Calculated properties

Calculations on rocksalt PbSe (ε$_{biax}$ = +2.25% in the (001) plane) with DFT (PBEsol) yield a volume of 29.6 Å³/atom. In the lab, unstrained PbSe (Fm-3m) shows a volume of 28.67 Å³/atom (298 K, diffraction).
Calculations on alpha-BeI2 [Ibam] with r²SCAN+rVV10 yield a density of 4.28 g/cm³ and a cohesive energy of 2.90 eV/atom. As measured, it has a density of 4.325 g/cm³ (orthorhombic, 298 K). As measured, BeI2 (phase not stated) has a cohesive energy of 179.9 kcal/mol, or 2.6 eV per atom.
Calculations on cubic CaTe$_{2}$ [Pa$\bar{3}$, #205] with r²SCAN+rVV10 yield a net magnetic moment of 0.00 μB/atom.
Calculations on cubic Ba$_{2}$ZrTiO$_{6}$ [Fm$\bar{3}$m, #225] (+2% biaxial strain in (001), no Poisson relaxation) with DFT (PBEsol) yield a calculated smallest direct gap of 2.238 eV.